Computed values

InAgAuNi [I-4m2, No. 119]
functional: MACE-MPA-0 (machine-learned potential)
remark: without LO-TO splitting
highest-frequency Γ mode without LO–TO splitting: 150 cm-1

GeAsP [C2, No. 5], temperature: 300 K
functional: r²SCAN+rVV10
lattice thermal conductivity: 15 W m-1 K-1
isotopically pure lattice thermal conductivity: 16 W m-1 K-1
lattice thermal conductivity including grain-boundary scattering (100 nm grains): 5.5 W m-1 K-1
lattice contribution to the thermal diffusivity: 10 mm²/s
ρc_v: 1.47 MJ/(m³ K)
heat-capacity-weighted mean anharmonic linewidth relative to frequency (%): 0.54

Dy2GeBr2 [P-3m1, No. 164]
functional: r²SCAN+rVV10 shifted to the HSE06 gap
n⊥c (λ = 589 nm): 2.33
c-axis refractive index at 589 nm: 3.13

Ca3Cu2Zn2As4 [P-3m1], Cu vacancy
functional: DD-RSH-CAM
(-1/0) level relative to the valence band maximum: 0.00 eV
(-1/0) level's depth below the conduction band minimum: 0.77 eV

In4As3P [Pmm2, No. 25], hole carriers
functional: r²SCAN with spin–orbit coupling
remark: The undoped crystal's own electrons and holes change the coefficient by 10 μV/K or more up to 10¹⁸ per cm³ at 600 K and up to 10¹⁹ at 900 K, and the second set's often at heavier doping and lower temperature too. Those values, of which some even have their sign reversed, hang on the gap, and on giving electrons and holes the same relaxation time. r2SCAN usually makes a gap too narrow. HSE06 gives these bands a gap of 0.59 eV
thermoelectric power (TEP) at 300 K with doping of 1e+18 per cubic centimetre: 447 μV/K
thermoelectric power (TEP) at 300 K with doping of 1e+19 per cubic centimetre: 259 μV/K
thermoelectric power (TEP) at 300 K with doping of 1e+20 per cubic centimetre: 110 μV/K
thermoelectric power (TEP) at 300 K with doping of 1e+21 per cubic centimetre: 40 μV/K

TeAsCl [P3m1], sheet, 2 layers
functional: r²SCAN+D3(BJ)
cleavage energy: 0.54 J/m^2

GaBaAs [Cm, No. 8]
functional: r²SCAN+rVV10
electron effective mass m*: 0.61 mₑ

Sn2Pt7Sr3 [R-3m, No. 166]
functional: r2SCAN
reflectivity at 450 nm: 49 %
reflectivity at 550 nm: 57 %
reflectivity at 633 nm: 63 %
reflectivity at 650 nm: 63 %

PtSc7Br12 [R-3]
functional: r²SCAN+rVV10
Curie temperature TC: 1.4 K
mean-field estimate of the ordering temperature: 1.9 K
Curie-Weiss temperature θCW: 1.9 K
magnon band width: 2.0 meV

Os2Y [Fd-3m, No. 227]
functional: r2SCAN
E_f: -0.28 eV per atom
experiment: Os2Y (P63/mmc): formation enthalpy = -74.4 kJ/mol (powder, direct synthesis calorimetry at 1473 K)

Al5Rh3 [P-6m2, No. 187]
functional: optB86b-vdW
remark: doubtful
density of electronic states g(E) within roughly 0.2 eV on either side of the Fermi level: 0.533 states/eV per atom

CsRb2KTe2O6 [P321, No. 150]
functional: r2SCAN
principal EFG component Vzz at the Cs site: -13.8 ×10²¹ V/m²
η of the EFG at Cs: 0.00
magnitude of the Cs quadrupole coupling constant: 1.15 MHz
highest zero-field quadrupole resonance frequency of the Cs nuclei: 0.246 MHz
principal EFG component Vzz at the Rb site: 2.52 ×10²¹ V/m²
η of the EFG at Rb: 0.00

cubic SiP2
functional: HSE06 with spin–orbit coupling
undoped electrical conductivity over relaxation time at 300 K: 98 ×10¹⁸ per Ω m s
undoped electrical conductivity over relaxation time at 600 K: 100 ×10¹⁸ per Ω m s
undoped electrical conductivity over relaxation time at 900 K: 110 ×10¹⁸ per Ω m s

Ba4NiSbO8 [Cmmm]
functional: r²SCAN+U
magnetic moment per atom: 0.00 μ_B/atom

ScGa7N8 [Cm]
functional: r2SCAN
constant-volume temperature coefficient of the bandgap at 300 K: -0.35 meV/K
band gap ZPR at fixed lattice parameters: -211 meV
vibrational correction to the static bandgap at 300 K without lattice expansion: -270 meV

Ca6Tl2O [Fm-3m]
functional: HSE06
remark: without LO-TO splitting
highest-frequency Γ mode without LO–TO splitting: 284 cm-1

Ba2In2O5 [P21/c], on the lattice of Ba2Bi2O5
functional: PBEsol
lowest zone-centre optic mode frequency (negative when imaginary): -73.77 cm-1

V2Cd3O8 [Cmce, No. 64]
functional: r2SCAN
volume per atom: 13.3 A^3/atom

PdTl2F3Br [Amm2, No. 38], [001], [100] shear strain component = +2.25%
functional: PBEsol
electron effective mass m*: 0.84 mₑ

SnRh2P [P21/c, No. 14]
functional: r2SCAN
Im ε_inter at ħω = 0.5 eV: 37
Im ε_inter at ħω = 0.75 eV: 24
Im ε_inter at ħω = 1 eV: 23
Im ε_inter at ħω = 1.25 eV: 24
Im ε_inter at ħω = 1.5 eV: 24
Im ε_inter at ħω = 2 eV: 22

AlIrVTi [F-43m, No. 216]
functional: r2SCAN
magnon band width: 216 meV

W5Si3-type Cr5Si3
functional: PBE+D3
spin magnetic moment μS on the chromium atom: 0.00 Bohr magnetons
spin magnetic moment μS on the silicon atom: 0.00 Bohr magnetons

MoBaO4Cl [C2/m, No. 12]
functional: r²SCAN+rVV10
splitting of the top two valence bands: 0.11 eV

CrFe2Ir9 [P-3m1]
functional: LDA
magnetic moment per atom: 0.36 μ_B/atom

HfS2 [P63/mmc, No. 194], Ta_Hf defect, at the defect's most favorable μ limit
functional: r²SCAN+rVV10 with HSE06 band edges
remark: further charges may be stable
energy of defect formation with the Fermi level at the gap centre: 0.30 eV

PaLiAsO [P4/nmm, No. 129]
functional: r2SCAN
N(EF): 0.30 per eV per atom

Nb6MnSn [Pm-3]
functional: r²SCAN with spin–orbit coupling
Nb orbital moment for magnetization along the a axis: -0.008 Bohr magnetons
Mn orbital moment for magnetization along the a axis: -0.004 Bohr magnetons

In2MgTe2Se2 [C2, No. 5], electron transport
functional: HSE06 with spin–orbit coupling
largest ratio of power factor to scattering time at 300 K: 2.8 ×10¹⁰ W/(m K² s)
largest ratio of power factor to scattering time at 600 K: 11 ×10¹⁰ W/(m K² s)
largest ratio of power factor to scattering time at 900 K: 22 ×10¹⁰ W/(m K² s)

R-3m PtCoO2(0001) on Fm-3m Cu(111)
functional: r²SCAN+rVV10
work of separation (WoS): 4.94 J/m^2
shortest interfacial contact distance: 2.39 angstrom
contact potential difference Φ(PtCoO2) − Φ(Cu): 0.210 eV

As2Se3(010) covered by Ni3P(110)
functional: r²SCAN+rVV10
remark: this method failed a lab check: work of separation
work of separation (WoS): 1.07 J/m^2

Cu5Mg8Y5 [Pmma, No. 51]
functional: r2SCAN
Y 4d PDOS at EF (states/eV/Y atom): 1.45
Cu 3d PDOS at EF (states/eV/Cu atom): 0.084

Ta2CSe2 [P-3m1], (0001) surface
functional: r²SCAN+D4
work function φ: 5.03 eV